First-principles data

| formula | symmetry | theory | remark | bulk modulus [GPa] | experiment |
|---|---|---|---|---|---|
| KN3H8 | C2221 | r2SCAN+rVV10 | - | 17 | - |
| MgSeO4 | Cmcm | r2SCAN+rVV10 | - | 72 | - |
| NF8B | Pbcm | r2SCAN+rVV10 | - | 20 | - |
| CdPtSn | F-43m | DFT-LDA | - | 120 | - |
| ZnAu2La5 | I4/mcm | r2SCAN meta-GGA | - | 40 | - |
| ζ-V2O5 | - | r2SCAN+rVV10 | - | 70 | V2O5 (Pmmn): bulk modulus = 50 GPa |
| Ni4Pt3Co | P4/mmm | SevenNet-l3i5 (machine-learned potential) | - | 218 | - |
| Cu3BSe4 | I-42m | r2SCAN meta-GGA | - | 85 | - |
| Fe3MgC | R-3m | r2SCAN meta-GGA | - | 139 | - |
| RhIr3CaSr | R3m | PET-MAD-S 1.6 (machine-learned potential) | - | 146 | - |
| AuYO2 | R-3m | r2SCAN meta-GGA | - | 125 | - |
| LiNbO3-type TiZnO3 | R3c | r2SCAN meta-GGA | - | 195 | - |
| AgSr2Sb | Fm-3m | WC | - | 39 | - |
| Ni2CoCa2 | C2/m | r2SCAN meta-GGA | not the ground state | 68 | - |
| W2B | I4/mcm | DFT (PBEsol) | - | 350 | - |
| Cd4Li5 | P-3m1 | MACE-MPA-0 (machine-learned potential) | - | 28 | - |
| AuHf4C2Sb | P-6m2 | r2SCAN meta-GGA | - | 160 | - |
| Ga5AlPSb5 | P3m1 | PET-OMat-S (machine-learned potential) | - | 47 | - |
| MnCoGe | P-62m | r2SCAN meta-GGA | - | 141 | - |
| Sn2Al3CuLa3 | P-62m | r2SCAN meta-GGA | - | 65 | - |
| MnInSn2Se5 | Cmc21 | r2SCAN+rVV10 | - | 24 | - |
| Au4Ta | I4/mmm | DFT (PBEsol) | - | 187 | - |
| AlGaTi6 | P-6m2 | r2SCAN meta-GGA | - | 117 | - |
| ferroelectric NbLiO3 | R3c | PBE+D3 | - | 115 | bulk modulus = 115.4 GPa (single crystal, 298 K, constant E, Reuss value from measured single-crystal elastic constants) |
| Al2VTi | I4/mmm | DFT (PBEsol) | - | 136 | - |
| L12 Al3Mg | - | r2SCAN meta-GGA | - | 75 | - |
| BaCa3 | Fm-3m | r2SCAN meta-GGA | - | 14 | - |
| Pt2Ni7 | P-31m | MACE-MPA-0 (machine-learned potential) | - | 214 | - |
| SrMn2O6 | P-31m | r2SCAN+U | - | 104 | - |
| Hg2CdSSe2 | Cmc21 | N12 | - | 49 | - |
| K2NiF4-type Ca2SiO4 | I4/mmm | DFT (PBEsol) | - | 167 | Ca2SiO4 (P21/c): bulk modulus = 103 GPa (powder) |
| Mg6Ni | P-1 | r2SCAN meta-GGA | - | 46 | - |